Values from experiment

As measured, NiAsRh (P4/nmm, Z = 2, diffraction) is found to have a volume of the unit cell of 77.59 Å³.